Computed values

With r²SCAN, we obtain for ZrAuGa (space group P63mc) a volume of 18.6 Å³ per atom.
With r²SCAN, we obtain for CsICl6 (space group #148) ((0001)-plane biaxial strain: -1.5%) a volume of 30.5 Å³ per atom.
Calculations on PtIrSi2 (space group #26) with r²SCAN+rVV10 yield a volume of 14.5 Å³ per atom.
Calculations on Al4Zn3MgLa2 (space group #115) with r²SCAN yield a volume of 20.8 Å³ per atom.
Calculations on Nb3Ti4 (space group #139) with r²SCAN+D3(BJ) yield a volume of 17.1 Å³ per atom.
With r²SCAN, we obtain for AlInAg2Sc4 (space group #166) a volume of 20.6 Å³ per atom.
Experiment gives IrGe (Pnma) a volume of 15.37 Å³/atom (diffraction). Calculations on IrGe (space group #62) with optB88-vdW yield a volume of 16.1 Å³ per atom.
Calculations on AlMg4Sc3 (space group #229) with r²SCAN yield a volume of 22.2 Å³ per atom.
When Ga2MgS4 (C2/c) is measured, the volume is 20.81 Å³/atom (diffraction). With r²SCAN, we obtain for Ga2MgS4 (space group #15) a volume of 21.1 Å³ per atom.
With r²SCAN+rVV10, we obtain for Al3NiAu2Ti2Hf (space group #38) a volume of 16.2 Å³ per atom.
With PBEsol, we obtain for ZrZnIn (space group P63/mmc) a volume of 18.9 Å³ per atom.
With r²SCAN, we obtain for Mg3Ga2 (space group P4/mbm) a volume of 19.8 Å³ per atom.
Calculations on ThNF (space group R-3m) with r²SCAN yield a volume of 15.7 Å³ per atom.
Calculations on Zn2SeS (space group #115) (superlattice, 3/3 stacking) with r²SCAN yield a volume of 21.1 Å³ per atom.
Calculations on Pt2PbO6 (space group #162) with r²SCAN yield a volume of 12.3 Å³ per atom.
With r²SCAN, we obtain for ZrSe2 (space group #11) a volume of 23.6 Å³ per atom.
Calculations on Ca4H6BrCl (space group C2/m) with SevenNet-0 (machine-learned potential) yield a volume of 14.7 Å³ per atom.
Calculations on Cu2C2N2SeS (space group Pm) with PBEsol yield a volume of 17.8 Å³ per atom.
With r²SCAN+rVV10, we obtain for Sb10Se3 (space group #166) a volume of 29.4 Å³ per atom.
Calculations on Ga3Pd2Mg3 (space group #63) with r²SCAN yield a volume of 17.8 Å³ per atom.
With HSE06, we obtain for Ga5Rh2Ba (space group #12) a volume of 19.9 Å³ per atom.
With r²SCAN+rVV10, we obtain for a random alloy of InAs0.378Sb0.622 (space group F-43m) a volume of 32.1 Å³ per atom.
Calculations on Ga3Zn4 (space group #71) with r²SCAN yield a volume of 15.6 Å³ per atom.
Calculations on Fe2Mo2Y (space group #139) with r²SCAN yield a volume of 16.9 Å³ per atom.
Calculations on CO (space group #62) (at p = 1 GPa) with BEEF-vdW yield a volume of 19.8 Å³ per atom.
Calculations on Zn6ZrHf2 (space group #191) with r²SCAN yield a volume of 16.7 Å³ per atom.
Calculations on Bi3S4 (space group #166) with r²SCAN+rVV10 yield a volume of 26.2 Å³ per atom.
Calculations on HfPd2Ag3 (space group P4/mmm) with PBEsol yield a volume of 16.4 Å³ per atom.
Measurements on NaBi(IO3)4 (Cc) find a volume of 15.65 Å³/atom (273 K, diffraction). With r²SCAN+rVV10, we obtain for NaBi(IO3)4 (space group Cc) a volume of 15.3 Å³ per atom.
Calculations on Sn7TeBr12 (space group R-3) with r²SCAN+rVV10 yield a volume of 36.5 Å³ per atom.
As measured, AgInSe2 (I-42d) has a volume of 27.27 Å³/atom (diffraction). With vdW-DF-cx, we obtain for chalcopyrite AgInSe2 (space group I-42d) a volume of 27.7 Å³ per atom.
With r²SCAN, we obtain for Sn3Nb2Y4C3 (space group #15) a volume of 19.6 Å³ per atom.